Task: estimate the r2SCAN+U result for Ge2VO6 [C2/c].
Answer: volume 12.6 Å³ per atom

Task: estimate the r2SCAN+D3(BJ) result for NaSnAs [P63mc].
Answer: volume 26.5 Å³ per atom

Task: estimate the DFT (PBEsol) result for trigonal Sr₃Pb₃N₂Bi₂ [P3̄m1] (2/2 superlattice).
Answer: volume 27.0 Å³ per atom

Task: estimate the DFT (r2SCAN) result for Na3CuAg2As2 [C2/m].
Answer: volume 21.7 Å³ per atom

Task: estimate the vdW-DF2 result for cubic Tl₂Cd₂(SO₄)₃ [P2₁3].
Answer: volume 15.9 Å³ per atom
Experiment gives it a volume of 14.89 Å³/atom (295 K, diffraction).

Task: estimate the DFT (PBEsol) result for monoclinic Sc₂Ni₂Cu₅ [C2/m].
Answer: volume 13.1 Å³ per atom

Task: estimate the DFT (r2SCAN) result for Rb2PbPdF6 [Fm-3m].
Answer: volume 18.8 Å³ per atom

Task: estimate the N12 result for L21 ScAu₂Al.
Answer: volume 17.4 Å³ per atom

Q: What does DFT (r2SCAN) give for Na2ZnO2 [P21/c]?
A: The volume is 12.9 Å³ per atom.

Task: estimate the DFT (r2SCAN) result for tetragonal ScRh₂PtB [P4/mmm].
Answer: volume 14.0 Å³ per atom

Q: What does MS-B86bl give for Ca2YZn3 [P4/mmm]?
A: The volume is 24.5 Å³ per atom.

Q: What does r2SCAN+rVV10 give for a statistically disordered mixed crystal of Pd₀.₂₅Pt₀.₇₅Te₂ [P3̄m1]?
A: The volume is 24.9 Å³ per atom.

Task: estimate the r2SCAN+U+rVV10 result for Cs2NaCrCl6 [P-3m1].
Answer: volume 28.1 Å³ per atom

Task: estimate the DFT (r2SCAN) result for tetragonal CsGaTe₂ [I4̄2d].
Answer: volume 40.1 Å³ per atom
In experiments on CsGaTe2 (C2/c), the volume is 38.40 Å³/atom (diffraction).

Q: What does DFT (r2SCAN) give for tetragonal KAcPb₂Se₄ [I4/mmm]?
A: The volume is 31.2 Å³ per atom.

Task: estimate the DFT (r2SCAN) result for monoclinic ordered W₀.₃₁₂₅Mo₀.₆₈₇₅ [Pm].
Answer: volume 15.7 Å³ per atom

Task: estimate the r2SCAN+rVV10 result for monoclinic BaPd₃Sb₂ [C2/m].
Answer: volume 23.0 Å³ per atom

Q: What does DFT (PBEsol) give for rhombohedral Ca₂PtGaO₆ [R3̄] (at p = 16 GPa)?
A: The volume is 10.4 Å³ per atom.

Q: What does r2SCAN+rVV10 give for cubic Cs₂SrSnCl₆ [Fm3̄m]?
A: The volume is 35.0 Å³ per atom.

Q: What does DFT (r2SCAN) give for tetragonal YCu₂Zn₂ [P4/nmm]?
A: The volume is 16.6 Å³ per atom.

Task: estimate the DFT (r2SCAN) result for CdPbPAs [I212121].
Answer: volume 28.5 Å³ per atom

Q: What does PBE+D3 give for cubic CeIn₃ [Pm3̄m]?
A: The volume is 25.1 Å³ per atom.
Experiment gives CeIn3 (Pm-3m) a volume of 25.80 Å³/atom (diffraction).

Q: What does r2SCAN+rVV10 give for tetragonal Pt(NH₃)₄Cl₂ [I4/mmm]?
A: The volume is 11.1 Å³ per atom.

Task: estimate the DFT (PBEsol) result for orthorhombic Sc₇Ge₂Te₂ [Imm2].
Answer: volume 21.6 Å³ per atom